Simulation summary

[r²SCAN shifted to the HSE06 gap] Li3Mg5SnAs3 (R3m): refractive index at long wavelengths = 2.98, electronic permittivity = 8.87, refractive index at 589 nm = 3.55, birefringence at long wavelengths = 0.055, birefringence at 589 nm = 0.171, onset of direct absorption at 1 per μm = 1.87 eV
[r²SCAN shifted to the HSE06 gap] hardystonite (Ca₂ZnSi₂O₇): refractive index at long wavelengths = 1.66, electronic permittivity = 2.77, refractive index at 589 nm = 1.68, birefringence at long wavelengths = 0.007, birefringence at 589 nm = 0.007, Abbe number = 64 [observed: refractive index 1.669 (at 589 nm, in the basal plane)]
[r²SCAN+rVV10 shifted to the HSE06 gap] Nb2Se9 (P-1): refractive index at long wavelengths = 3.04, electronic permittivity = 9.27, refractive index at 589 nm = 3.69, birefringence at long wavelengths = 0.517, birefringence at 589 nm = 1.275, onset of direct absorption at 1 per μm = 1.56 eV
[r²SCAN shifted to the HSE06 gap + spin-orbit coupling] RaTlBi (P3m1): refractive index at long wavelengths = 5.64, electronic permittivity = 31.8, refractive index at 589 nm = 3.57, birefringence at long wavelengths = 2.197, birefringence at 589 nm = 0.009, onset of direct absorption at 1 per μm = 0.36 eV
[r²SCAN+U shifted to the HSE06 gap] YBiFe₆(BO₃)₈ (P2): refractive index at long wavelengths = 1.98, electronic permittivity = 3.93, refractive index at 589 nm = 2.05, birefringence at long wavelengths = 0.088, birefringence at 589 nm = 0.096, Abbe number = 20
[r²SCAN+rVV10 shifted to the HSE06 gap] FrNbS₄ (C2/c): refractive index at long wavelengths = 2.31, electronic permittivity = 5.35, refractive index at 589 nm = 2.66, birefringence at long wavelengths = 0.288, birefringence at 589 nm = 0.835, onset of direct absorption at 1 per μm = 1.76 eV
[r²SCAN shifted to the HSE06 gap] Na2Ag2US4 (C2/m): refractive index at long wavelengths = 2.28, electronic permittivity = 5.20, refractive index at 589 nm = 2.41, birefringence at long wavelengths = 0.190, birefringence at 589 nm = 0.261, onset of direct absorption at 1 per μm = 2.70 eV
[r²SCAN+rVV10 shifted to the HSE06 gap] brucite Mg(OH)₂: refractive index at long wavelengths = 1.56, electronic permittivity = 2.43, refractive index at 589 nm = 1.57, birefringence at long wavelengths = 0.035, birefringence at 589 nm = 0.033, Abbe number = 73 [observed: refractive index 1.566 (brucite, at 589 nm), electronic permittivity 2.5 (brucite, single crystal, along c, square of measured refractive index), size of the birefringence 0.021 (brucite, optically positive)]
[r²SCAN shifted to the HSE06 gap] Li₂HgInF₈ (I4̄m2): refractive index at long wavelengths = 1.90, electronic permittivity = 3.61, refractive index at 589 nm = 2.30, birefringence at long wavelengths = 0.553, birefringence at 589 nm = 1.253, onset of direct absorption at 1 per μm = 1.98 eV
[r²SCAN+U shifted to the HSE06 gap] ordered Na₁.₅Li₀.₅MnO₃ (C2/m): refractive index at long wavelengths = 2.13, electronic permittivity = 4.55, refractive index at 589 nm = 2.24, birefringence at long wavelengths = 0.185, birefringence at 589 nm = 0.231, Abbe number = 14
[r²SCAN+rVV10 shifted to the HSE06 gap] TlNbO3 (R-3): refractive index at long wavelengths = 2.26, electronic permittivity = 5.12, refractive index at 589 nm = 2.36, birefringence at long wavelengths = 0.108, birefringence at 589 nm = 0.121, Abbe number = 17
[r²SCAN+rVV10 shifted to the HSE06 gap] LaAlTe2 (Pm): refractive index at long wavelengths = 3.86, electronic permittivity = 14.9, refractive index at 589 nm = 4.13, birefringence at long wavelengths = 0.832, birefringence at 589 nm = 1.407, onset of direct absorption at 1 per μm = 0.93 eV
[r²SCAN+rVV10 shifted to the HSE06 gap] δ-CaTeO₃: refractive index at long wavelengths = 1.86, electronic permittivity = 3.46, refractive index at 589 nm = 1.90, birefringence at long wavelengths = 0.079, birefringence at 589 nm = 0.085, Abbe number = 32
[r²SCAN shifted to the HSE06 gap] K₂PtIn₂O₆ (C2/m): refractive index at long wavelengths = 1.96, electronic permittivity = 3.85, refractive index at 589 nm = 2.02, birefringence at long wavelengths = 0.173, birefringence at 589 nm = 0.198, Abbe number = 25
[r²SCAN shifted to the HSE06 gap] AgCrSe₂ (P3̄m1): refractive index at long wavelengths = 3.64, electronic permittivity = 13.3, refractive index at 589 nm = 3.77, birefringence at long wavelengths = 0.119, birefringence at 589 nm = 0.059, onset of direct absorption at 1 per μm = 1.01 eV
[r²SCAN shifted to the HSE06 gap] Ca₂YRuO₆ (Pc): refractive index at long wavelengths = 2.18, electronic permittivity = 4.75, refractive index at 589 nm = 2.29, birefringence at long wavelengths = 0.060, birefringence at 589 nm = 0.080, Abbe number = 11